Values from experiment

In the laboratory, LiAlO2 (α, R-3m, hexagonal axes, 12 atoms per cell) shows a volume of the conventional unit cell of 96.54 Å³. According to lab measurements, HoAl3Pb2O8 (Pn-3m, 56 atoms per cell, diffraction) has a volume of the conventional unit cell of 834.9 Å³. In the laboratory, Ti2Fe (cubic, Fd-3m, 96 atoms per cell) shows a volume of the conventional unit cell of 1445 Å³. According to lab measurements, MnFe2O4 (spinel, Fd-3m, 56 atoms per cell) has a volume of the conventional unit cell of 604.9 Å³. According to lab measurements, LiFe5O8 (P4332, 56 atoms per cell, diffraction) has a volume of the conventional unit cell of 575.8 Å³. In the laboratory, EuC2S2N2 (C2/c, Z = 4, diffraction) shows a volume of the conventional unit cell of 527.7 Å³. According to lab measurements, C20H12S (P-1, 66 atoms per cell, 200 K, diffraction) has a volume of the conventional unit cell of 697.8 Å³. According to lab measurements, Cu (Fm-3m, 4 atoms per cell, polycrystal, electropolished, commercial-purity copper M1, X-ray diffraction) has a volume of the conventional unit cell of 47.24 Å³. In the laboratory, AlPO4 (Iba2, Z = 32, 290 K, diffraction) shows a volume of the conventional unit cell of 3412 Å³. According to lab measurements, C8H9BrOS (P-1, Z = 2, 296 K, diffraction) has a volume of the conventional unit cell of 434 Å³. According to lab measurements, TmHg3 (Ni3Sn type, P63/mmc, 8 atoms per cell) has a volume of the conventional unit cell of 177.2 Å³. In the laboratory, La2Ni5B4 (C2/m, 22 atoms per cell, diffraction) shows a volume of the conventional unit cell of 295 Å³. According to lab measurements, Ca3Mn2O7 (Ruddlesden-Popper n=2, I4/mmm, Z = 2) has a volume of the conventional unit cell of 265.5 Å³. According to lab measurements, YbRh2Ge2 (CeAl2Ga2 type, I4/mmm, Z = 2) has a volume of the conventional unit cell of 166.1 Å³. According to lab measurements, InCl (cubic, P213, 64 atoms per cell) has a volume of the conventional unit cell of 1892 Å³. In the laboratory, SbH5C2N2F6 (P21/c, Z = 4, 143 K, diffraction) shows a volume of the conventional unit cell of 728.9 Å³.